Simulation summary

* strontium copper osmium oxide (SrCuOsO$_5$) (C2/c): r2SCAN meta-GGA magnetisation 0.11 T, spin polarisation at Fermi level 91 %
* barium nickel gallium silicide (Ba$_2$Ni$_4$Ga$_3$Si) (P-4m2): r2SCAN meta-GGA formation energy -0.32 eV/atom
* copper iron aluminum oxide (Cu$_2$FeAlO$_5$) (P-1): r²SCAN+U largest atomic moment 3.94 μB, lead of parallel spins over the best other order -48 meV per magnetic atom
* Ba8AuZn2 (C2/m): r2SCAN meta-GGA states at the Fermi level 1.02 per eV per atom
* amorphous zirconium lanthanum barium oxide (Zr$_{0.54}$La$_{0.38}$Ba$_{0.08}$O$_{1.73}$): r²SCAN+rVV10 (remark: a learned potential made the glass) Cahill-Pohl minimum thermal conductivity at 300 K 0.83 W/(m K), Cahill-Pohl minimum thermal conductivity at high temperature 0.92 W/(m K), longitudinal speed of sound 4.92 km/s, transverse speed of sound 2.54 km/s
* intermetallic BaIn$_5$ (Cmmm): r2SCAN meta-GGA calculated band gap 0.00 eV
* C$_7$H$_{10}$NO$_5$P (P-1): r²SCAN+rVV10 electrons per atom (filled shells, O 2p) 4.9, band centre from the valence band top (filled shells, O 2p) -2.94 eV, electrons per atom (filled shells, N 2p) 3.9, band centre from the valence band top (filled shells, N 2p) -6.96 eV
* amorphous In37Hf25Ga20Zn18 oxide: r²SCAN+rVV10 (remark: a learned potential made the glass) Cahill-Pohl minimum thermal conductivity at 300 K 0.91 W/(m K), Cahill-Pohl minimum thermal conductivity at high temperature 1.0 W/(m K), longitudinal speed of sound 4.89 km/s, transverse speed of sound 2.51 km/s
* BaVO3Cl (Pnma): r2SCAN meta-GGA electron Frohlich coupling 5.76, hole Frohlich coupling 6.98, mean longitudinal polar phonon 48 meV
* ThOS (P4/nmm), on the r2SCAN structure: r²SCAN with independent particles and HSE06's gap, where absorption reaches 1 per μm calculated optical gap 3.39 eV [experiment: band gap 2.22 eV (single crystal, single-crystal optical absorption)]
* yttrium magnesium platinum germanide (Y$_2$MgPt$_3$Ge$_4$) (P-4m2): r2SCAN meta-GGA resistivity times mean free path along worst axis 23.5 ×10⁻¹⁶ Ω m²
* barium thorium selenide (Ba$_3$ThSe$_7$) (Imm2): r²SCAN+rVV10 hole mass (along b) 0.86 m_e, hole mass (along a) 1.5 m_e, hole mass (along c) 12 m_e
* intermetallic La$_2$RhPd$_3$In$_2$ (P3m1): r2SCAN meta-GGA reflectance (450 nm) 46 %, reflectance (550 nm) 43 %, reflectance (633 nm) 51 %, reflectance (650 nm) 54 %
* lanthanum indium telluride (La$_3$InTe$_6$) (Cmc2$_1$): r²SCAN+rVV10 nearest neighbours (In–Te) 2.77 Å, nearest neighbours (La–Te) 3.15 Å
* cobalt niobium oxide (CoNbO$_4$) (C2/m): r²SCAN+U rms displacement along one axis at 298 K (Co) 0.053 Å, rms displacement along one axis at 298 K (Nb) 0.053 Å, rms displacement along one axis at 298 K (O) 0.074 Å
* potassium bismuth oxide (KBi$_3$O$_5$) (Pc): DFT (PBEsol) calculated least direct gap 2.03 eV